Computed values

NpMnTlCl6 [P-31c, trigonal] by r2SCAN+U → electrons per atom (filled shells, Tl 6s) 2.0, band centre from the valence band top (filled shells, Tl 6s) -4.00 eV, electrons per atom (filled shells, Tl 6p) 0.6, electrons per atom (filled shells, Mn 3d) 5.2, band centre from the valence band top (filled shells, Mn 3d) -3.66 eV, electrons per atom (filled shells, Np 6d) 1.6
Mn2ZrCSi [Cmcm], Fe substituting for Mn, 1 in 12 by PBEsol+DMFT → largest lasting moment of a d shell in the paramagnet 0.795 μB, largest instantaneous moment of a d shell 2.035 μB
CdMgSeS [R3m, rhombohedral] by r2SCAN+rVV10 → field gradient Vzz (Mg) 0.36 ×10²¹ V/m², field gradient's asymmetry (Mg) 0.00, quadrupole coupling size (Mg) 1.71 MHz, highest NQR line (Mg) 0.513 MHz, field gradient Vzz (Cd) -1.32 ×10²¹ V/m², field gradient's asymmetry (Cd) 0.00
(11-20) GaCu4Pt surface [P-3m1, trigonal], 8.3 Å thick film by optB88-vdW → work function 4.96 eV
Nb2TaTe6 [C2/m, monoclinic] by r2SCAN+rVV10 → volume 27.2 Å³ per atom
β-zirconium monosilicide [Cmcm, orthorhombic], uniaxial [100] strain of +2.25% by hybrid DFT (HSE06) → volume 17.6 Å³ per atom; vs lab value: unstrained ZrSi (Cmcm): volume = 17.49 Å³/atom (diffraction)
AgPt4 [R-3m, rhombohedral] by DFT (r2SCAN) → field gradient Vzz (Ag) -4.54 ×10²¹ V/m², field gradient's asymmetry (Ag) 0.00
CrPbF4 [I4/mcm, tetragonal] by r2SCAN+U → electrons per atom (filled shells, Pb 6s) 1.9, band centre from the valence band top (filled shells, Pb 6s) -6.37 eV, electrons per atom (filled shells, Pb 6p) 0.6, band centre from the valence band top (filled shells, Pb 6p) -5.80 eV, electrons per atom (filled shells, Cr 3d) 4.3, band centre from the valence band top (filled shells, Cr 3d) -1.04 eV
IrTiGe [P-62m, hexagonal] by PET-MAD-S 1.6 (machine-learned potential) → bulk modulus 178 GPa
delafossite AgRhO2 [R-3m], Ag on Rh's site, in the growth that favours it most by r2SCAN with HSE06 band edges → formation energy with Fermi level at valence band top (charge -2) 5.04 eV
SrCaGa2Si2 [P63/mmc] by DFT (r2SCAN) → interband ε2 (0.5 eV) 12, interband ε2 (0.75 eV) 13, interband ε2 (1 eV) 11, interband ε2 (1.25 eV) 8.6, interband ε2 (1.5 eV) 4.4, interband ε2 (2 eV) 5.9
4H-AlN [P63mc], Co on Al's site, site 2b at 1/3 2/3 0.25, in the growth that favours it most by r2SCAN with HSE06 band edges → formation energy with Fermi level at valence band top (charge +1) 1.21 eV, formation energy with Fermi level at valence band top (charge 0) 2.51 eV, formation energy with Fermi level at valence band top (charge -1) 5.13 eV, formation energy with Fermi level at valence band top (charge -2) 10.58 eV
NpRh2Ag3S6 [C2/m, monoclinic] by DFT (r2SCAN) → distance to the next valence band of its spin 0.41 eV
CaTiCl6 [R-3], temperature: 300, grain: 20 by Boltzmann equation in r2SCAN+U+rVV10 → mean lattice thermal conductivity at 300 K by the Boltzmann equation in r2SCAN+U 1.72 W/(m K), lattice thermal conductivity in its worst direction at 300 K by the Boltzmann equation in r2SCAN+U 1.67 W/(m K), ratio of the best direction's lattice thermal conductivity to the worst's at 300 K by the Boltzmann equation in r2SCAN+U 1.08, mean width of the phonons, as a share of their frequency, at 300 K by the Boltzmann equation in r2SCAN+U 4.33 %, share of the lattice thermal conductivity that is tunnelling between modes at 300 K by the Boltzmann equation in r2SCAN+U 17.55 %, mean lattice thermal conductivity in r2SCAN+U with dispersion forces at 300 K in grains of 20 nm 1.1 W/(m K)
SnIrTm [P-62m, hexagonal] by DFT (r2SCAN) → bulk modulus 135 GPa
MgCd2Zn3S6 [P3m1], -1% biaxial strain in the (11-20) plane by SCAN0 → calculated band gap 3.49 eV
Ga4Sb3As [Cm, monoclinic] by hybrid DFT (HSE06) → volume 27.4 Å³ per atom
BiLaNa2Te4 [P2/m, monoclinic] by r2SCAN shifted to the HSE06 gap + SOC → calculated onset above band gap 0.24 eV, onset of direct absorption at 10 per μm 1.90 eV, direct absorption at 589 nm 27 per μm, efficiency of an ideal solar cell 0.5 μm thick by direct absorption 25.6 %
Ta2Te2Se [C2/m, monoclinic] by r2SCAN+rVV10 → elastic constant (C44) 61.1 GPa, elastic constant (C55) 9.3 GPa, elastic constant (C66) 16.8 GPa, elastic constant (C15) 2.4 GPa, elastic constant (C35) -7.8 GPa
CuH4WNTe4 [I-4, tetragonal] by HSE06+D3 → calculated smallest direct gap 1.407 eV
Ba3ScRu2O9 [P-3m1] by PBEsol+DMFT → largest lasting moment of a d shell in the paramagnet 1.762 μB, largest instantaneous moment of a d shell 2.217 μB
Ni2FeTe4 [C2/m, monoclinic], (100) biaxial strain, ε = +1% by DFT (PBEsol) → longest distance from Ni to its first shell of neighbours 2.721 Å, strain normal to the (100) plane -0.993 %
Fe3Ir3CrV [P-6m2, hexagonal] by DFT-LDA (remark: doubtful) → density of states within about 0.2 eV of the Fermi level 0.965 states/eV per atom, spin polarisation near the Fermi level -16.61 %, largest spin moment on one atom 1.994 μB
SrCa2LaNi [P4/mmm], -0.75% biaxial strain in the (100) plane by DFT (PBEsol) → lowest optical phonon at the zone centre (negative if imaginary) 56.08 cm⁻¹